TPSSh gives ordered Ga0.375Al0.625P (#160) a calculated largest gap near EF of 2.143 eV and a calculated ε(lowest unoccupied) − ε(highest occupied) of 2.143 eV. HSE predicts that V substituting for Cd in rock-salt CdS (Fm-3m) (6.25% V) (remark: doubtful) has a calculated largest gap near EF of 0.780 eV. When undoped CdS (P63mc) is measured, the band gap is 2.58 eV (at 1.3 K). WC gives wurtzite GaP (P63mc) a calculated largest gap near EF of 1.302 eV and a calculated ε(lowest unoccupied) − ε(highest occupied) of 1.302 eV. In experiments on GaP (wurtzite, P63mc), the band gap is 2.13 eV (nanostructure, 4 K). HSE gives Se substituting for As (site 2 of 3) in InAl5N3As3 (Cm) (1 in 9) a calculated largest gap near EF of 0.352 eV and a calculated ε(lowest unoccupied) − ε(highest occupied) of 0.000 eV. DSH predicts that zircon-type VYO4 has a calculated largest gap near EF of 6.172 eV and a calculated ε(lowest unoccupied) − ε(highest occupied) of 6.172 eV. Measurements on it find a band gap of 3.8 eV (zircon, single crystal, optical absorption and reflectance). DD-r2SCANH predicts that substitutional Hg on the Al site in AlCrF6 (#148) (1/4 substitution) has a calculated largest gap near EF of 6.348 eV, a calculated ε(lowest unoccupied) − ε(highest occupied) of 0.000 eV, a total magnetic moment per cell of 11 Bohr magnetons and a max. atomic spin moment ms of 2.613 Bohr magnetons. DD-r2SCANH predicts that substitutional Ti on the Sn site (site 2 of 4) in Sn4HfS2Se8 (#156) (1/12 substitution) has a calculated largest gap near EF of 0.666 eV and a calculated ε(lowest unoccupied) − ε(highest occupied) of 0.666 eV. GW (G0W0 from r2SCAN) gives TiBaP2S8 (#147) a calculated largest gap near EF of 1.889 eV and a calculated ε(lowest unoccupied) − ε(highest occupied) of 1.889 eV. r2SCAN+SOC gives the neutral Ga vacancy (site 4 of 4) in Ga7As6Sb (#119) (calculated in a cell of 28 atoms) a calculated largest gap near EF of 0.535 eV and a calculated ε(lowest unoccupied) − ε(highest occupied) of 0.000 eV. HSE predicts that substitutional I on the Cl site (next to 5 Ag and 1 Na) in Ag2NaCl3 (#139) (1/15 substitution) has a calculated largest gap near EF of 2.653 eV and a calculated ε(lowest unoccupied) − ε(highest occupied) of 2.653 eV. HSE predicts that AlB2N3 (#115) has a calculated largest gap near EF of 3.576 eV and a calculated ε(lowest unoccupied) − ε(highest occupied) of 3.576 eV. DD-r2SCANH predicts that Al2SiTe (#122) has a calculated largest gap near EF of 1.738 eV and a calculated ε(lowest unoccupied) − ε(highest occupied) of 1.738 eV. GGA-PBEsol gives As substituting for Mg in MgO2 (Pa-3) (1 in 16) (remark: doubtful: the cell's symmetry or starting geometry may have kept it from a lower structure) a calculated largest gap near EF of 1.764 eV and a calculated ε(lowest unoccupied) − ε(highest occupied) of 0.000 eV. In the lab, MgO2 (Pa-3) shows an optical gap of 4.41 eV (nanostructure, UV-Vis absorption). HSE predicts that SnZnPAs (#24) has a calculated largest gap near EF of 1.173 eV and a calculated ε(lowest unoccupied) − ε(highest occupied) of 1.173 eV. GW (G0W0 from r2SCAN) gives NbBiBa2O6 (#146) a calculated largest gap near EF of 4.097 eV and a calculated ε(lowest unoccupied) − ε(highest occupied) of 4.097 eV. When NbBiBa2O6 (double perovskite, R-3) is measured, the band gap is 2.8 eV (film, 300 K, UV-vis-NIR absorption). HSE predicts that substitutional Pb on the Si site in beta-Si3N4 (dopant: Pb, 8.33%) has a calculated largest gap near EF of 4.113 eV and a calculated ε(lowest unoccupied) − ε(highest occupied) of 4.113 eV. In experiments on undoped Si3N4 (amorphous), the band gap is 5.0 eV (stoichiometric). HSE predicts that substitutional W on the vanadium site in VK3O8 (#121) (1/4 substitution) (remark: doubtful) has a calculated largest gap near EF of 1.265 eV. PBE0-1/3 gives substitutional Nb on the W site in triclinic WCuO4 (#2) (1/4 substitution) (remark: not the ground state; doubtful) a calculated largest gap near EF of 2.788 eV. When undoped WCuO4 (triclinic, wolframite-related, P-1) is measured, the band gap is 2.3 eV (300 K, optical absorption). DFT-LDA predicts that Na substituting for K in KAcCl4 (P4/mmm) (25% Na) has a calculated largest gap near EF of 4.250 eV and a calculated ε(lowest unoccupied) − ε(highest occupied) of 4.250 eV. GGA-PBEsol gives the neutral I vacancy in PdK5O2I (#123) (calculated in a cell of 36 atoms) a calculated largest gap near EF of 0.232 eV and a calculated ε(lowest unoccupied) − ε(highest occupied) of 0.232 eV. r2SCAN+rVV10 gives the neutral Zr self-interstitial in SnZrNi2O6 (#146) (calculated in a cell of 40 atoms) (remark: not the ground state; doubtful: the run may have ended in a false, metastable or unconverged electronic or spin state) a calculated largest gap near EF of 0.857 eV and a calculated ε(lowest unoccupied) − ε(highest occupied) of 0.000 eV. evGW0@r2SCAN predicts that a neutral Se interstitial in WMo3SSe7 (P3m1) (36-atom cell) has a calculated largest gap near EF of 0.779 eV and a calculated ε(lowest unoccupied) − ε(highest occupied) of 0.779 eV. r²SCAN gives Ba2LaNbO6 (P21/c) a calculated largest gap near EF of 3.619 eV and a calculated ε(lowest unoccupied) − ε(highest occupied) of 3.619 eV. HSE12 predicts that a neutral Tl-on-I antisite defect (next to 1 Fr and 5 Tl) in Tl3FrI4 (#65) (calculated in a cell of 32 atoms) has a calculated largest gap near EF of 1.784 eV, a calculated ε(lowest unoccupied) − ε(highest occupied) of 0.810 eV, a total magnetic moment per cell of 2 Bohr magnetons and a max. atomic spin moment ms of 0.543 Bohr magnetons.